Q: What does r²SCAN give for cubic ErGa3 [Pm-3m]?
A: The temperature coefficient of resistance (TCR) at 300 K is 0.35 % per K, the specific electrical resistance at 77 K is 2.8 μΩ·cm, the 300 K resistivity of a 8 nm line along the most conductive of the three axes is 27 μΩ·cm, the electronic mean free path λ at T = 300 K weighted by contribution to the current is 7.1 nm, the Drude scattering time τ at 300 K is 6.2 fs and the electronic thermal conductivity κe at 300 K estimated using the Wiedemann-Franz law is 51 W m⁻¹ K⁻¹.

Q: What does DFT-LDA give for rhombohedral As2S2Se [R-3m]?
A: The lowest zone-center optical phonon frequency (negative if imaginary) is 48.29 cm-1.

Q: What does r2SCAN+rVV10 give for monoclinic CsFeTiSe3 [P21/m]?
A: The occupation n_5p per Cs atom is 6.0, the Cs 5p-band center vs. EF (occupied states) is -9.54 eV, the occupation n_3d per Fe atom is 6.5, the Fe 3d-band center vs. EF (occupied states) is -3.28 eV, the occupation n_3d per Ti atom is 2.7 and the Ti 3d-band center vs. EF (occupied states) is -2.70 eV.

Task: estimate the r²SCAN result for tetragonal ScMg5Ag4 [P4/mmm].
Answer: bulk modulus B0 64 GPa

Task: estimate the r2SCAN+rVV10 result for monoclinic Zn3Al2Te6 [C2].
Answer: crystallographic density Dx 5.19 g/cm³, energy relative to competing phases 10 meV atom⁻¹ and cohesive energy 3.04 eV per atom

Q: What does r²SCAN give for tetragonal Ba2Pd3CuGa4 [P-4m2]?
A: The occupation n_5p per Ba atom is 5.9, the Ba 5p-band center vs. EF (occupied states) is -13.38 eV, the occupation n_4d per Pd atom is 9.4, the Pd 4d-band center vs. EF (occupied states) is -3.22 eV, the occupation n_3d per Cu atom is 9.7 and the Cu 3d-band center vs. EF (occupied states) is -3.10 eV.

Task: estimate the HSE12 result for tetragonal Sc4PdGa3 [P4/mmm].
Answer: theoretical band gap 0.00 eV

Q: What does r²SCAN give for tetragonal Ti2Cu3 [P4/nmm]?
A: The enthalpy of formation is -0.14 eV per atom.
As measured, it has a formation enthalpy of -46.8 kJ/mol (calorimetry).

Q: What does r2SCAN+rVV10 give for monoclinic NbTe3 [P21/m]?
A: The enthalpy of formation is -0.39 eV per atom.

Task: estimate the r²SCAN result for tetragonal MgPdZn2 [I4/mmm].
Answer: imaginary part of the interband dielectric function at 0.5 eV 5.7, imaginary part of the interband dielectric function at 0.75 eV 10, imaginary part of the interband dielectric function at 1 eV 15, imaginary part of the interband dielectric function at 1.25 eV 31, imaginary part of the interband dielectric function at 1.5 eV 30 and imaginary part of the interband dielectric function at 2 eV 20

Task: estimate the r²SCAN result for monoclinic AlSn4 [P2/c].
Answer: enthalpy of formation 0.20 eV per atom

Q: What does HSE give for wurtzite CdSe (+2.4% strain applied along the [1-100] axis)?
A: The mean atomic volume is 29.2 Å^3/atom.
In experiments on unstrained CdSe (P63mc), the volume is 28.05 Å³/atom (diffraction).

Q: What does HSE06 with spin–orbit coupling give for holes in LuSBr [Pmmn]?
A: The maximum PF/τ at 300 K with a Seebeck coefficient of at least 100 μV/K in magnitude is 4.9 ×10¹⁰ W/(m K² s).

Q: What does a fit to the RPA's screening (on r2SCAN's bands) give for orthorhombic Zn2AsN3 [Cmc21]?
A: The screening parameter μ is 1.43 Å⁻¹.

Q: What does r²SCAN give for a cubic PtSnTe(110) slab [P213] (terminated by 2 Te over Pt2SnTe and, on the other side, terminated by Pt2SnTe over 2 Sn)?
A: The surface energy γ̄ (mean of top and bottom surfaces) is 1.03 J m⁻² and the directionally averaged mean tensile surface stress f is 0.0 N/m.

Task: estimate the MACE-MPA-0+D3(BJ) (machine-learned potential) result for Se substituting for Br in CsBeBr3 [R3m] (1 in 27).
Answer: substitution energy 2.49 eV

Q: What does r²SCAN give for monoclinic Pd3B2 [P21/c]?
A: The crystallographic density Dx is 9.33 g/cm³, the energy relative to competing phases is 50 meV atom⁻¹, the cohesive energy is 5.14 eV per atom and the density of states at the Fermi energy is 0.27 per eV per atom.

Q: What does HSE give for the N 1s core level of GaAl3N4 [Pmn21]?
A: The binding energy below the valence band edge is 393.96 eV.

Q: What does r²SCAN give for a neutral Pd vacancy in PdTe [R3m] (30-atom cell)?
A: The DOS within ~0.4 eV of EF is 0.451 states/eV per atom.

Q: What does r2SCAN+rVV10 with HSE06 band edges give for Fm-3m CaO(100) on R-3m MgAl2Se4(0001)?
A: The valence band lineup (film measured from the substrate) is 0.28 eV and the conduction band lineup (film measured from the substrate) is 3.63 eV.

Task: estimate the r²SCAN result for monoclinic LuMoO4 [C2/c].
Answer: DOS within ~0.4 eV of EF 0.176 states/eV per atom, spin polarization near the Fermi level 97.93 % and largest local spin magnetic moment μ_spin 0.469 Bohr magnetons

Task: estimate the r2SCAN+rVV10 result for tetragonal BaGe2As2 [P42mc] (T/K = 600).
Answer: phonon thermal conductivity 0.90 W m⁻¹ K⁻¹, lattice thermal conductivity without isotope scattering 0.90 W m⁻¹ K⁻¹, phonon thermal conductivity for a grain size of 100 nm 0.66 W m⁻¹ K⁻¹, lattice thermal diffusivity αL 0.58 mm²/s, isochoric heat capacity Cv 1.54 MJ/(m³ K) and mode-heat-capacity-weighted average anharmonic linewidth as a percentage of frequency 3.3

Task: estimate the r2SCAN+rVV10 result for 2H-NbTe2 [P63/mmc].
Answer: bulk modulus 24.9 GPa

Task: estimate the r²SCAN result for monoclinic Mg3Ir2ZnSi2 [Cm].
Answer: DOS within ~0.4 eV of EF 0.215 states/eV per atom

Q: What does r²SCAN give for rhombohedral Ac6OsO12 [R-3]?
A: The distance to the convex hull is 12 meV atom⁻¹, the cohesive energy is 6.47 eV per atom, the crystallographic density Dx is 8.66 g/cm³ and the DFT+SOC formation energy is -3.135 eV per atom.

Q: What does r2SCAN with HSE06 band edges give for a vacancy on the O sublattice in orthorhombic MgSO4 [Cmcm] (Wyckoff site 8g, x = 0.23, y = 0.46, z = 0.25, growth conditions minimizing the defect's E_form) (remark: further charges may be stable)?
A: The formation energy (EF = Eg/2) is 1.43 eV.

Q: What does r²SCAN give for cubic KTaO3 (P4mm before relaxation)?
A: The mean atomic volume is 12.8 Å^3/atom.
As measured, KTaO3 (Pm-3m) has a volume of 12.69 Å³/atom (298 K, diffraction).

Q: What does r²SCAN give for tetragonal ScCoRuSi2 [I-4m2]?
A: The mean Sc Bader volume is 11.2 Å^3, the mean Co Bader volume is 13.8 Å^3, the mean Ru Bader volume is 20.2 Å^3 and the mean Si Bader volume is 13.9 Å^3.

Q: What does PET-OMat-S+D3(BJ) (machine-learned potential) give for CdGa4P4Se [R3m]?
A: The lowest zone-center optical phonon frequency (negative if imaginary) is 15.28 cm-1.

Q: What does r2SCAN+rVV10 give for the (0001) surface of SnS2 [R-3m] (ending in S over Sn)?
A: The theoretical surface band gap is 1.68 eV.

Task: estimate the r2SCAN+rVV10 with HSE06 band edges result for Sb substituting for Ge in cubic Cs2GeCl6 [Fm-3m].
Answer: PL FWHM (300 K, hole capture, initial charge 0) 0.49 eV

Task: estimate the r²SCAN result for a marcasite FeS2(100) slab [Pnnm] (terminated by S over Fe, from the bulk band edges).
Answer: surface EA 4.54 eV